Computed values

1. Al2O5Pb2 in Immm, #71: GW (G0W0 from PBEsol) calculated band gap 3.41 eV
2. Ba6PdSe5 in C2/m: r²SCAN+rVV10 calculated band gap 1.91 eV
3. KCl2 in P-1: HSEsol calculated band gap 3.79 eV
4. MoP in P-6m2, #187, -3% biaxial strain in the (11-20) plane: HSE06 calculated band gap 0.00 eV [experiment: unstrained MoP (P-6m2): band gap 0 eV (a metal, no gap)]
5. C16H12F4N2 in P21/c, #14: HSE06 calculated band gap 4.23 eV
6. Ga2HfLi2Pt2Zr in P-4m2, #115: r2SCAN calculated band gap 1.54 eV
7. RbSbTeO6 in Imma: HSE06 calculated band gap 2.81 eV
8. Cr2ZrTe4 in C2/m: r²SCAN+rVV10 calculated band gap 0.00 eV
9. FeO6PaV2 in P1, #1: r²SCAN+U calculated band gap 0.76 eV
10. Cs2PbCe2Se6 in C2/m: HSE06 calculated band gap 1.64 eV
11. Ni4PdPt3 in P4mm, #99, (1 1 0)-oriented surface, 5.7 Å film: HSE06 calculated band gap 0.00 eV
12. BiKO6Sr3 in R-3c, #167: r2SCAN calculated band gap 2.22 eV
13. Na3Ni2HfO6 in C2/m: r²SCAN+U calculated band gap 0.00 eV
14. CdCs2O4Zn2 in C2/m, #12: r2SCAN calculated band gap 1.93 eV
15. HfO8TiZr2 in I-42m, #121: HSEsol calculated band gap 5.22 eV
16. HfSTe in F-43m, #216: LAK calculated band gap 0.26 eV
17. Mo7Ti in P4/mmm, #123: HISS calculated band gap 0.00 eV
18. ordered Ba0.5Sr1.5Sn in Pmc21, #26: HSE06 calculated band gap 0.59 eV
19. BaPdS2 in Cmcm, #63: HSE06 calculated band gap 1.19 eV
20. CdO4Pu in Cmmm, #65: HSE06 calculated band gap 2.41 eV
21. CGe2Pb3 in I-4m2, #119: HSE06 calculated band gap 0.00 eV
22. SSeSi in P3221, #154: r2SCAN calculated band gap 2.81 eV
23. In3NiPd in P3m1, #156: PBEsol calculated band gap 0.00 eV
24. CoZr2 in Immm, #71: r2SCAN calculated band gap 0.00 eV [experiment: CoZr2 (I4/mcm): band gap 0 eV (a metal, no gap)]
25. SiTeY2 in R3m, #160: r²SCAN+rVV10 calculated band gap 0.00 eV
26. AgBa4O6Y in Cmcm, #63, at 20 GPa: B3LYP calculated band gap 2.80 eV
27. Ir3Si in I4/mcm, #140, +4.5% biaxial strain in the (001) plane: MS1 calculated band gap 0.00 eV
28. langasite-type Fe3NbO14Si2Sr3, spins up-up-down: PBEsol+U calculated band gap 2.46 eV
29. ordered BCl1.5I1.5 in Pm, #6, at 3 GPa: HSE06+D3 calculated band gap 3.63 eV
30. C16H9MnO6 in P-1: HSE06 calculated band gap 3.54 eV
31. Ag2Cl6RbSb in R3, #146: HSE06 calculated band gap 3.93 eV
32. O13P3V3Zn in P21, #4: HSE06 calculated band gap 2.32 eV